DFT results

When LuBr₃ (lutetium(III) bromide) (R3̄c) is calculated with r²SCAN, the energy separation to the next conduction band at the CBM is 0.18 eV, the minimum VB1–VB2 splitting over states near the VBM is 0.00 eV, the m_h* along the lightest direction is 0.64 m₀, the highest hole effective mass in any crystal direction is 2.49 m₀, the energy separation between the VBM and the opposite-spin valence band edge is 0.00 eV and the splitting between the top two valence bands at the VBM is 0.10 eV.

We ran HSE06 on the (01-11) surface of Fe2ScF9 (P-3m1) (ending in half a plane of F over Fe2ScF6, from the bulk band edges) and found that its surface EA is 5.98 eV.

We ran r2SCAN+rVV10 on Ag2 Ba2 P1 Sb1 (P6̄m2) (T = 600 K) (remark: These force constants put the top of the spectrum at 240 cm⁻¹, where frozen waves give 228, so the fit is doubtful) and found that its percentage ratio of third-order to harmonic forces under classical thermal sampling is 30, its percentage of the inverse lifetime of heat-carrying phonons due to four-phonon collisions is 21 and its percentage of lattice thermal conductivity from wave-like tunnelling is 10.

We ran r²SCAN on Ge₂₃Te₂₀Se₅₇ glass (remark: a learned potential made the glass) and found that its total dielectric constant (electronic + ionic) is 10.361.

When BiS₂(101̄) on top of Si(111) is calculated with r2SCAN+rVV10, the shortest nearest-neighbor distance across the interface is 2.14 Å.

When In1 Pd2 Sr2 (C2/c) is calculated with r²SCAN, the plasma frequency is 2.6 eV, the RMS Fermi speed is 0.46 ×10⁶ m/s, the N(E_F) for both spins is 0.31 per eV per atom, the EPC constant λ is 0.17, the transport electron-phonon coupling constant is 0.16 and the median phonon energy weighted by α_tr²F(ω)/ω is 11 meV.

We ran r²SCAN on Ag3 Pd4 Sn1 (I4/mmm) and found that its calculated VBM–CBM gap is 0.00 eV.

When Ag2 Ga1 In1 S4 (I4̄) is calculated with DD-r2SCANH with spin-orbit coupling, the calculated VBM–CBM gap is 2.15 eV.

When Ca1 Cl6 Hg1 Mg1 (P3̄1c) is calculated with r2SCAN+rVV10, the heat of formation is -1.93 eV/atom.

When ZnSe (F-43m) is measured, the pressure slope of the gap is 72 meV/GPa and the bulk modulus is 62.4 GPa. When ZnSe (P63mc) is calculated with r²SCAN, the dE_g/dP is 65.8 meV/GPa, the calculated bandgap volume deformation potential α_V is -4.29 eV, the calculated derivative of the smallest direct gap with respect to ln V is -4.29 eV and the bulk modulus is 65.2 GPa.

We ran LDA on Ag1 Sn2 Te3 (Immm) (+1% uniaxial strain parallel to [010]) and found that its wavenumber of the lowest-lying optical phonon at the Brillouin zone centre (negative if imaginary) is 38.30 cm⁻¹.

When La3Rh4Ga2 (C2/m) is calculated with r²SCAN, the imaginary part of the dielectric constant due to interband transitions at 0.5 eV is 65, the imaginary part of the dielectric constant due to interband transitions at 0.75 eV is 39, the imaginary part of the dielectric constant due to interband transitions at 1 eV is 33, the imaginary part of the dielectric constant due to interband transitions at 1.25 eV is 29, the imaginary part of the dielectric constant due to interband transitions at 1.5 eV is 22 and the imaginary part of the dielectric constant due to interband transitions at 2 eV is 19.

We ran HSE06 on LiMg2Ir3Ni3Ga3 (Imm2) and found that its calculated VBM–CBM gap is 0.00 eV.

When Ti7Ga3 (C2/m) is calculated with r²SCAN, the second-order elastic constant C11 is 194 GPa, the second-order elastic constant C12 is 90.1 GPa, the second-order elastic constant C13 is 40.5 GPa, the second-order elastic constant C22 is 136 GPa, the second-order elastic constant C23 is 103 GPa and the second-order elastic constant C33 is 193 GPa.

We ran r²SCAN on Ni8In2Se (P4/mmm) and found that its mean atomic volume is 12.8 A^3/atom.

When Be2 Li3 Na1 S4 (Cm) (pressurized to 4 GPa) is calculated with PBEsol, the wavenumber of the lowest-lying optical phonon at the Brillouin zone centre (negative if imaginary) is 140.4 cm⁻¹.

When ordered TiBr₀.₅Cl₁.₅ (Pmn2₁) is calculated with r2SCAN+U+rVV10, the distance to the convex hull is 4 meV per atom and the density is 3.22 g/cm^3.

When Cl2 Hf1 I2 (P2/c) is calculated with r2SCAN+rVV10, the occupation n_5d per Hf atom is 2.6, the occupation n_5p per I atom is 5.2, the I 5p-band center vs. VBM (occupied states) is -1.14 eV, the occupation n_3p per Cl atom is 5.3 and the Cl 3p-band center vs. VBM (occupied states) is -3.57 eV.

When HfZr3Pb2As2 (P3m1) is calculated with rev-vdW-DF2, the mean density of states in a window of roughly ±0.4 eV centred on E_F is 0.666 states/eV per atom.

We ran r2SCAN+rVV10 on Te₂O₅(001) on top of InP(110) and found that its work of separation is 0.902 J/m^2 and its shortest nearest-neighbor distance across the interface is 1.57 Å.

When electrons in CuIn3P2Te2 (P-4m2) is calculated with r2SCAN with spin–orbit coupling (remark: The undoped crystal's own electrons and holes change the coefficient by 10 μV/K or more up to 10¹⁸ per cm³ at 600 K and up to 10¹⁹ at 900 K, and the second set's often at heavier doping and lower temperature too. Those values hang on the gap, and on giving electrons and holes the same relaxation time. r2SCAN usually makes a gap too narrow. HSE06 gives these bands a gap of 0.66 eV), the 900 K Seebeck coefficient when doped to 1e+18 carriers per cubic centimeter is -144 μV K⁻¹, the 900 K Seebeck coefficient when doped to 1e+19 carriers per cubic centimeter is -164 μV K⁻¹ and the 900 K Seebeck coefficient when doped to 1e+20 carriers per cubic centimeter is -135 μV K⁻¹.

When As3 Ca1 Fe4 (Pnma) is calculated with r²SCAN, the d ln μ/d ln V of the magnetic moment μ is 0.64 and the bulk modulus is 73.1 GPa.

We ran r²SCAN on La2Ni3RhGa4 (P-4m2) and found that its reflectivity for light of wavelength 450 nm is 52 %, its reflectivity for light of wavelength 550 nm is 58 %, its reflectivity for light of wavelength 633 nm is 59 % and its reflectivity for light of wavelength 650 nm is 58 %.

We ran r2SCAN+rVV10 on Mn1 Se4 Sn1 (P2/m) and found that its shear modulus G is 18.0 GPa, its Young's modulus E is 45.8 GPa, its Poisson coefficient is 0.27, its density is 5.62 g/cm^3, its bulk modulus is 25.7 GPa and its elastic anisotropy (universal index) is 4.6.

When Ag12 In5 Sr2 (R3̄m) is calculated with r²SCAN, the bare Drude plasma energy is 4.10 eV, the lowest plasmon excitation energy is 8.47 eV, the localised surface plasmon Q factor (−ε_1/ε_2) for 633 nm light is 1.6, the total solar absorptance of an opaque surface is 24 %, the T_vis of a 10 nm film is 34 % and the width of the hyperbolic region is 0.00 eV.

When K2 Ni1 Te2 (Immm) is calculated with r2SCAN+rVV10, the energy offset between the first and second valence bands is 0.10 eV.

When H1 K1 O2 Se1 (P2₁/m) is calculated with r²SCAN, the heat of formation is -0.96 eV/atom.

When Ni4 W1 (I4/m) (-1.2% uniaxial strain parallel to [110]) is calculated with HSE06, the calculated VBM–CBM gap is 0.00 eV.

We ran r²SCAN on Li2P2Se6 (C2/m) and found that its V_zz at the Li nucleus is 0.147 ×10²¹ V/m², its asymmetry parameter of the electric field gradient at Li is 0.20, its absolute value of the nuclear quadrupole coupling constant of lithium is 0.142 MHz, its maximum lithium nuclear quadrupole resonance (NQR) frequency is 0.072 MHz, its V_zz at the P nucleus is -3.27 ×10²¹ V/m² and its asymmetry parameter of the electric field gradient at P is 0.64.

We ran HSE06 on titanium in an interstitial position (Tiᵢ) in C1 N4 Si2 (Aea2) and found that its (3+/2+) charge transition level above the VBM is 0.53 eV, its (3+/2+) charge transition level below the CBM is 5.26 eV, its (2+/+) charge transition level above the VBM is 2.22 eV, its (2+/+) charge transition level below the CBM is 3.57 eV, its (+/0) charge transition level above the VBM is 2.86 eV and its (+/0) charge transition level below the CBM is 2.94 eV.

We ran LDA on the (110) face of Bi2 Ca1 In2 Sn1 (Pmc2₁) (d_slab = 8.6 Å) and found that its E_vac − E_F is 3.78 eV.

When Ba2PdCuP2 (P-6m2) is calculated with r²SCAN, the closest Cu–P contact distance is 2.43 Å, the closest Pd–P contact distance is 2.43 Å and the closest Ba–Pd contact distance is 3.37 Å.